Calculated properties

Formula  Space group  Case  Method  Remark  Result  measured
Sc4S5  I4/m, No. 87  (310) face  r2SCAN  -  work function 3.35 eV  -
Co4RhTa  F-43m, No. 216  -  PBEsol  -  lowest optical phonon at the zone centre (negative if imaginary) 105.0 cm⁻¹  -
MnC6O6N2H6S2F6  P-1  -  r2SCAN+SOC  -  magnetic anisotropy constant 0.014 MJ/m³; magnetic anisotropy energy 0.030 meV per magnetic atom; spin magnetisation 0.17 T  -
Mg5Se4S  Immm, No. 71  vacancy on the Se sublattice, lattice site 4j, frac. coords. 0.5 0 0.3, grown under conditions where the defect forms most readily  r2SCAN with HSE06 band edges  further charges may be stable  formation energy with Fermi level at valence band top (charge +2) -2.60 eV; formation energy with Fermi level at valence band top (charge +1) -0.60 eV; formation energy with Fermi level at valence band top (charge 0) 1.62 eV  -
TaHf5C4  C2/m, No. 12  -  r2SCAN  -  mean energy of a set of vacancies 2.66 eV  -
MgGeAs2  I-42d  Ge on As's site  DD-RSH-CAM  -  emission width at 300 K (electron capture at charge 0) 0.27 eV  -
AuHgRb2Cl6  C2/m, No. 12  -  r2SCAN+rVV10  -  energy above hull 38 meV/atom; cohesive energy 2.74 eV/atom; density 4.48 g/cm³; formation energy with spin-orbit coupling -1.326 eV/atom  -
AgTlTeO3  Iba2, No. 45  -  r2SCAN and r2SCAN+rVV10  -  highest polar longitudinal frequency 729 cm-1  -
Au2Y  I4/mmm, No. 139  -  derived from VASP (r2SCAN) and from the RPA on formation and cohesion (on r2SCAN's orbitals)  -  disagreement between the RPA's formation energy and the functional's 0.029 eV per atom  -
chalcopyrite MgSiP2  -  substitutional vanadium on the Mg site  r2SCAN with HSE06 band edges  -  zero phonon line (hole capture at charge 0) 1.10 eV; relaxation energy (hole capture at charge 0) 0.25 eV; mean phonon energy (hole capture at charge 0) 33 meV; lower bound on the Huang Rhys factor (hole capture at charge 0) 7.6; classical barrier to nonradiative capture (hole capture at charge 0) 0.73 eV; emission peak if radiative (hole capture at charge 0) 0.85 eV  -
Ti3CSe3  P2_1/m, No. 11  -  r2SCAN  -  elastic constant (C44) 57.0 GPa; elastic constant (C55) 45.7 GPa; elastic constant (C66) 53.2 GPa; elastic constant (C15) 0.1 GPa; elastic constant (C25) 0.5 GPa; elastic constant (C35) 3.4 GPa  -
Ga2NiY  Cmmm, No. 65  -  r2SCAN  -  volume 17.8 Å³ per atom  Ga2NiY (Cmcm): volume 17.18 Å³/atom (diffraction)
Li2O2  Pnma, No. 62  -  r2SCAN  -  mean on site force constant (Li) 73 N/m; mean on site force constant (O) 197 N/m  -
Nb2RuPdSn2  I-42d  -  r2SCAN  -  strongest infrared line 232 cm-1; strongest infrared line's intensity 1163 km/mol; total infrared intensity 3471 km/mol; highest polar longitudinal frequency 265 cm-1  -
quartz-type GeO2  -  germanium–oxygen divacancy (V_Ge–V_O)  r2SCAN  the host may rearrange around v_Ge–v_O(-4); v_Ge–v_O(-4) may not be converged; v_Ge–v_O can rearrange into a lower defect  transition level above valence band (-2/-4) 4.42 eV  -
AgNiC2O6  C2/c, No. 15  -  HSE06  -  sizes of the largest moments within atomic spheres (Ni) 1.75 μB; sizes of the largest moments within atomic spheres (Ag) 0.48 μB  -